| Crystal | Space group | System | expt. | Functional | Result |
|---|---|---|---|---|---|
| Sc3ZrO | Pm-3m | - | - | r²SCAN | lowest zone-center optical phonon frequency (negative if imaginary) 160.0 cm^-1; direction-averaged CLTE at 300 K 10.70 ×10⁻⁶ K⁻¹; overall Grueneisen parameter (T = 300 K) 1.386; constant-pressure heat capacity at 300 K 121.15 J/(mol K); entropy at 298.15 K 153.15 J/(mol K) |
| Sc3Zr2TiCo6 | Cmmm | - | - | PBEsol+DMFT | Sommerfeld coefficient γ 50.21 mJ/(mol K²) |
| V2Ru3 | I4/mmm | - | - | r²SCAN | energy above the convex hull 64 meV/atom; E_coh 5.88 eV/atom; N(EF) 0.74 per eV per atom; γ_band 8.75 mJ/(mol K²); density ρ 9.91 g/cm^3 |
| V2TiMoS8 | Pmm2 | - | - | PBEsol+DMFT | Sommerfeld coefficient γ 35.20 mJ/(mol K²) |
| YCu3Ni4O12 | Im-3 | - | - | r²SCAN+U | energy above the convex hull 12 meV/atom; N(EF) 0.16 per eV per atom; γ_band 7.4 mJ/(mol K²); density ρ 6.32 g/cm^3 |
| CoNiAg4 | P4/mmm | keeping the CoNiCu4 lattice | - | PBEsol+DMFT | Sommerfeld coefficient γ 31.758 mJ/(mol K²) |
| AlB2-type NbB2 | P6/mmm | - | linear thermal expansion coefficient = 8 10⁻⁶/K, linear thermal expansion coefficient = 5.51 10⁻⁶/K (polycrystal, in the basal plane, 298 to 1023 K, high-temperature X-ray diffraction), linear thermal expansion coefficient = 8.5 10⁻⁶/K (powder, along c, 300 K, high-temperature X-ray diffraction), heat capacity = 11.445 cal/(mol K) (298 K) | GGA-PBEsol | lowest zone-center optical phonon frequency (negative if imaginary) 434.1 cm^-1; direction-averaged CLTE at 300 K 5.593 ×10⁻⁶ K⁻¹; linear thermal expansion coefficient perpendicular to the c axis at 300 K 3.114 ×10⁻⁶ K⁻¹; c-axis coefficient of thermal expansion (CTE) at 300 K 10.55 ×10⁻⁶ K⁻¹; overall Grueneisen parameter (T = 300 K) 1.694; constant-pressure heat capacity at 300 K 49.53 J/(mol K) |
| NbS2 | P-6m2 | - | NbS2 (phase not stated): Sommerfeld coefficient = 10.71 mJ/(mol K²), density = 4.4 g/cm³ | r²SCAN+rVV10 | energy above the convex hull 0.0 meV/atom; N(EF) 0.49 per eV per atom; γ_band 3.45 mJ/(mol K²); density ρ 4.42 g/cm^3 |
| PbSnTe2 | R-3m | - | - | r²SCAN+rVV10 | molar heat capacity at constant volume at 50 K 69.6 J/(mol K); molar heat capacity at constant volume at 100 K 90.4 J/(mol K); molar heat capacity at constant volume at 200 K 97.2 J/(mol K); molar heat capacity at constant volume at 298 K 98.8 J/(mol K); molar heat capacity at constant volume at 600 K 99.6 J/(mol K); molar heat capacity at constant volume at 1000 K 99.6 J/(mol K) |
| K2MnSe3 | C2/c | - | - | r²SCAN+rVV10 | energy above the convex hull 83 meV/atom; E_coh 3.26 eV/atom; N(EF) 0.12 per eV per atom; γ_band 1.68 mJ/(mol K²); density ρ 3.64 g/cm^3 |
| YAu6Zn6 | Immm | - | - | r²SCAN | energy above the convex hull 9 meV/atom; E_coh 2.98 eV/atom; N(EF) 0.30 per eV per atom; γ_band 9.2 mJ/(mol K²); density ρ 12.75 g/cm^3; formation energy per atom including spin-orbit coupling -0.407 eV/atom |
| NiGa2Se4 | P-3m1 | - | - | r²SCAN+rVV10 | vib. entropy (50 K) 27.3 J/(mol K); vib. entropy (100 K) 84.0 J/(mol K); vib. entropy (200 K) 177.8 J/(mol K); vib. entropy (298 K) 241.5 J/(mol K); vib. entropy (600 K) 359.8 J/(mol K); vib. entropy (1000 K) 448.0 J/(mol K) |
| MoWZr2S8 | P3m1 | - | - | PBEsol+DMFT | Sommerfeld coefficient γ 4.18 mJ/(mol K²) |
| Ni3Li | Pmm2 | - | - | PBEsol+DMFT | Sommerfeld coefficient γ 43.88 mJ/(mol K²) |
| Ni2N | P4/mmm | - | - | r²SCAN | energy above the convex hull 95 meV/atom; E_coh 4.61 eV/atom; N(EF) 0.66 per eV per atom; γ_band 4.71 mJ/(mol K²); density ρ 7.79 g/cm^3 |
| RhPd2AuIn4 | R-3m | - | - | r²SCAN | energy above the convex hull 58 meV/atom; E_coh 3.76 eV/atom; N(EF) 0.43 per eV per atom; γ_band 8.16 mJ/(mol K²); density ρ 11.36 g/cm^3; formation energy per atom including spin-orbit coupling -0.428 eV/atom |
| PdCuAl2 | Fm-3m | - | - | r²SCAN | lowest zone-center optical phonon frequency (negative if imaginary) 125.1 cm^-1; direction-averaged CLTE at 300 K 13.58 ×10⁻⁶ K⁻¹; overall Grueneisen parameter (T = 300 K) 2.255; constant-pressure heat capacity at 300 K 94.64 J/(mol K); entropy at 298.15 K 124.48 J/(mol K) |
| SrPtZnGa2 | I-4m2 | - | - | r²SCAN | energy above the convex hull 70 meV/atom; E_coh 3.55 eV/atom; N(EF) 0.46 per eV per atom; γ_band 5.50 mJ/(mol K²); density ρ 8.09 g/cm^3; formation energy per atom including spin-orbit coupling -0.617 eV/atom |
| CaNi2AgZn2 | P-3m1 | - | - | PBEsol+DMFT | Sommerfeld coefficient γ 8.160 mJ/(mol K²) |
| K2Cd4MnO4(ClO4)(OH)8 | P1 | - | - | r²SCAN, harmonic, at constant volume | r2SCAN harmonic phonon heat capacity at 298 K 541 J/(mol K) |
| HfCoCuIn | F-43m | - | - | r²SCAN | energy above the convex hull 39 meV/atom; E_coh 4.57 eV/atom; N(EF) 0.32 per eV per atom; γ_band 3.00 mJ/(mol K²); density ρ 10.95 g/cm^3; formation energy per atom including spin-orbit coupling -0.221 eV/atom |
| chalcopyrite CuGaSe2 | - | - | linear thermal expansion coefficient = 13.1 10⁻⁶/K (chalcopyrite, along a, 300 to 670 K) | GGA-PBEsol | lowest zone-center optical phonon frequency (negative if imaginary) 63.83 cm^-1; direction-averaged CLTE at 300 K 7.777 ×10⁻⁶ K⁻¹; overall Grueneisen parameter (T = 300 K) 0.905; constant-pressure heat capacity at 300 K 95.00 J/(mol K); entropy at 298.15 K 144.84 J/(mol K) |
| Sr3Al4 | Cmcm | - | - | r²SCAN | energy above the convex hull 87 meV/atom; E_coh 3.02 eV/atom; N(EF) 0.60 per eV per atom; γ_band 9.87 mJ/(mol K²); density ρ 3.01 g/cm^3 |
| β-MoGe2 | - | +0.8% axial strain in the [110] direction | - | PBEsol+DMFT | Sommerfeld coefficient γ 1.218 mJ/(mol K²) |
| Ta12Sn3Bi | Pmmm | - | - | r²SCAN | energy above the convex hull 66 meV/atom; E_coh 6.74 eV/atom; N(EF) 0.97 per eV per atom; γ_band 36.5 mJ/(mol K²); density ρ 15.2 g/cm^3; formation energy per atom including spin-orbit coupling -0.018 eV/atom |
| Ni2CoSe4 | P-1 | - | - | r²SCAN | energy above the convex hull 70 meV/atom; N(EF) 0.40 per eV per atom; γ_band 6.58 mJ/(mol K²); density ρ 6.91 g/cm^3 |
| Mn2Fe3Al4 | P-3m1 | - | - | r²SCAN, quasi-harmonic to first order, at constant pressure, with the electrons' part, if any | heat capacity at constant pressure at 300 K (r2SCAN) 207.0 J/(mol K) |
| Np2AuSb4 | P-4m2 | - | - | r²SCAN+rVV10 | energy above the convex hull 0.0 meV/atom; E_coh 4.20 eV/atom; N(EF) 0.59 per eV per atom; γ_band 9.73 mJ/(mol K²); density ρ 10.25 g/cm^3; formation energy per atom including spin-orbit coupling -0.620 eV/atom |
| Ba5Al2Sn5 | C2/m | - | - | r²SCAN | energy above the convex hull 102 meV/atom; E_coh 3.42 eV/atom; N(EF) 0.40 per eV per atom; γ_band 11.2 mJ/(mol K²); density ρ 5.01 g/cm^3; formation energy per atom including spin-orbit coupling -0.613 eV/atom |
| LaMgAl | Imma | - | - | r²SCAN | energy above the convex hull 4 meV/atom; E_coh 3.43 eV/atom; N(EF) 0.48 per eV per atom; γ_band 3.36 mJ/(mol K²); density ρ 4.24 g/cm^3 |
| Th2U2N7 | Fd-3m | - | - | r²SCAN | energy above the convex hull 24 meV/atom; E_coh 6.77 eV/atom; N(EF) 0.57 per eV per atom; γ_band 14.9 mJ/(mol K²); density ρ 10.51 g/cm^3; formation energy per atom including spin-orbit coupling -1.701 eV/atom |
| D019 Fe3Ga | P63/mmc | +1% uniaxial strain along [0001] | - | PBEsol+DMFT | Sommerfeld coefficient γ 83.20 mJ/(mol K²) |